Simulation summary

formula, space group, case, theory, remark, result, experiment
Pd5AuTe (palladium gold telluride), P4/mmm, -, r²SCAN, -, interband ε2 (3 eV) 11; interband ε2 (5 eV) 4.1, -
ZrRhSi (zirconium rhodium silicide), P2_1/m, -, r²SCAN, -, states at the Fermi level 0.57 per eV per atom, -
AgAuAl2Te4 (silver gold aluminum telluride), I-42m, -, r2SCAN+rVV10, -, electron mass (in the ab plane) 0.11 m_e; electron mass (along c) 0.18 m_e, -
intermetallic Ni2RhAl3, P4/mmm, -, r²SCAN, -, states at the Fermi level per eV per atom of its element (Ni 3d) 0.49; states at the Fermi level per eV per atom of its element (Rh 4d) 0.31; states at the Fermi level per eV per atom of its element (Al 3p) 0.21, -
Sr2Ni8P (strontium nickel phosphide), Amm2, -, r²SCAN, -, field gradient Vzz (Sr) 2.41 ×10²¹ V/m²; field gradient's asymmetry (Sr) 0.67; quadrupole coupling size (Sr) 17.8 MHz; highest NQR line (Sr) 2.85 MHz; field gradient Vzz (P) 1.19 ×10²¹ V/m²; field gradient's asymmetry (P) 0.73, -
Hg2Zn2O2(SO4)2·H2O, Pbcm, -, HSE06, -, calculated band gap 3.98 eV, -
In2Cd3Se3S3, R3, -, r2SCAN+rVV10, -, energy above hull 62 meV/atom; cohesive energy 3.13 eV/atom; density 4.90 g/cm³, -
amorphous Si23.4Mg9.9Ti3.3O63.4, -, -, r2SCAN+rVV10, a learned potential made the glass, density 2.673 g/cm³; Young's modulus 80.836 GPa; mean coordination of the cations 4.252; mean bond length 1.770 Å; formation energy -2.994 eV/atom, -
intermetallic Zr5Bi, Cmmm, (100)-oriented surface, r²SCAN, -, work function 3.71 eV, -
intermetallic ZrAgAl, P-6m2, -, PBEsol, -, elastic Debye temperature 375.9 K, -
intermetallic EuMg6In2, P4/mmm, -, PBEsol+U, doubtful, density of states within about 0.2 eV of the Fermi level 0.413 states/eV per atom; spin polarisation near the Fermi level -0.78 %, -
As4SO7, P-1, -, rev-vdW-DF2, doubtful, hole mass (harmonic mean over directions) 1.543 m_e, -
intermetallic HfTa2Bi, P4/nmm, -, r2SCAN+rVV10, -, formation energy -0.04 eV/atom, -
rock-salt LiCl, Fm-3m, -, vdW-DF2, -, volume 17.6 Å³/atom, volume 17.00 Å³/atom (diffraction)
intermetallic La4AgAu3, Pmm2, -, r²SCAN, -, resistivity times mean free path along worst axis 21.9 ×10⁻¹⁶ Ω m², -
Pd5SnSb (palladium tin antimonide), P4/mmm, -, r²SCAN, -, volume 17.4 Å³/atom, -
Bi4O2(SO4)S3, P-1, -, r2SCAN+rVV10, -, calculated least direct gap 2.13 eV, -
Ca3SrPo4, Pm-3m, under biaxial strain of +1.5% in the (110) plane, HSE06, -, density 5.849 g/cm³; mean distance to the nearest neighbour 3.320 Å; shortest distance from Po to its first shell of neighbours 3.320 Å; longest distance from Po to its first shell of neighbours 3.362 Å; strain normal to the (110) plane -1.135 %, -
NiSeO4·H2O, C2/c, -, r2SCAN+U, -, hole mass (along [101]) 3.0 m_e; hole mass (along b) 3.5 m_e; hole mass (at 6° from [10−1]) 26 m_e, -
Na2PbVCl8 (sodium lead vanadium chloride), P2/m, -, r2SCAN+U+rVV10, -, distance to the next valence band of its spin 0.11 eV, -
PrSbO4, P2_1/c, -, GW (G₀W₀@r2SCAN), 4f levels left out, calculated least direct gap 4.62 eV; quasiparticle weight at valence top 0.77; quasiparticle weight at conduction bottom 0.82; calculated band gap with spin-orbit coupling 4.59 eV; calculated least direct gap with spin-orbit coupling 4.61 eV, -
4H SiC(10-10) with a zircon-type GdVO4(110) overlayer, -, -, r2SCAN+rVV10, -, work of separation 1.88 J/m²; shortest distance across 1.64 Å; interface dipole -0.44 eV, -
intermetallic SrCu3, R-3m, -, r²SCAN, "metallic, and in good metals electrons carry most of the heat", electronic thermal conductivity by Wiedemann Franz at 300 K 84 W/(m K); bulk over shear modulus 2.23; longitudinal sound speed 4.12 km/s; transverse sound speed 2.18 km/s; mean sound speed 2.44 km/s; Debye temperature 268 K; minimum lattice thermal conductivity 0.65 W/(m K), -
intermetallic Ni3Co7, C2/m, -, PBEsol+DMFT, -, largest lasting moment of a d shell in the paramagnet 0.984 μB; largest instantaneous moment of a d shell 1.670 μB; mass enhancement of the quasiparticles 2.567, -